Simulation summary

r2SCAN meta-GGA predicts that Cs3AgO2 [P42/mnm] has a magnetic moment of 0.00 μB per atom. Measurements on Zr2CS (P63/mmc) find a density of 6.2 g/cm³ (theoretical density from lattice parameters). r2SCAN meta-GGA predicts that Zr2CS [P-6m2] has a density of 6.06 g/cm³, an energy above competing phases of 28 meV/atom, a cohesive energy of 7.01 eV/atom and a states at Fermi level of 0.13 per eV per atom. DFT (PBEsol) gives Hf3Nb2N5 [No. 166] (+1% uniaxial strain along [1-100]) a theoretical band gap of 0.00 eV. r2SCAN meta-GGA gives NaSrP [No. 129] a formation energy of -0.96 eV per atom. HSE06 hybrid DFT predicts that LiInHPO3 [No. 5] has a theoretical least direct gap of 3.53 eV. r2SCAN meta-GGA gives RaCu6Sn2 [P4/mmm] a magnetic moment of 0.00 μB per atom. Experiment gives ZnS (P63mc) a hole mass of 1.4 m_e (along c, top). DFT (PBE) predicts that 2H-ZnS has a hole mass (harmonic mean over directions) of 0.447 m_e. r2SCAN+rVV10 gives Zn(NH3)CN2 [No. 14] a volume of 10.2 Å³ per atom. r2SCAN+rVV10 gives Y3ThIrBr5 [No. 8] a highest plasma frequency of 2.28 eV and a ratio of the highest to the middle plasma frequency of 4.1. r2SCAN+rVV10 predicts that Li4Sc5Po6Te4 [P-3m1] has a density of 6.37 g/cm³, an energy above competing phases of 37 meV/atom, a cohesive energy of 3.91 eV/atom and a states at Fermi level of 0.15 per eV per atom. DFT (PBEsol) gives LuY2Al [No. 123] a volume of 25.4 Å³ per atom. HSE06+D3 gives Cs2AgScCl6 [No. 225] a theoretical least direct gap of 4.99 eV, a density of 3.77 g/cm³ and an energy above competing phases of -12 meV/atom. SevenNet-l3i5 (machine-learned potential) gives TaVN2 [No. 187] a formation energy of -0.97 eV per atom. r2SCAN meta-GGA gives WTcIr2 [Pmm2] a formation energy of -0.35 eV per atom. optB88-vdW gives Nowotny–Juza LiCdP (remark: without LO-TO splitting) a highest zone-center phonon of 271 cm⁻¹. r2SCAN+rVV10 predicts that Na2HgSnTe4 [No. 82] has a formation energy of -0.51 eV per atom.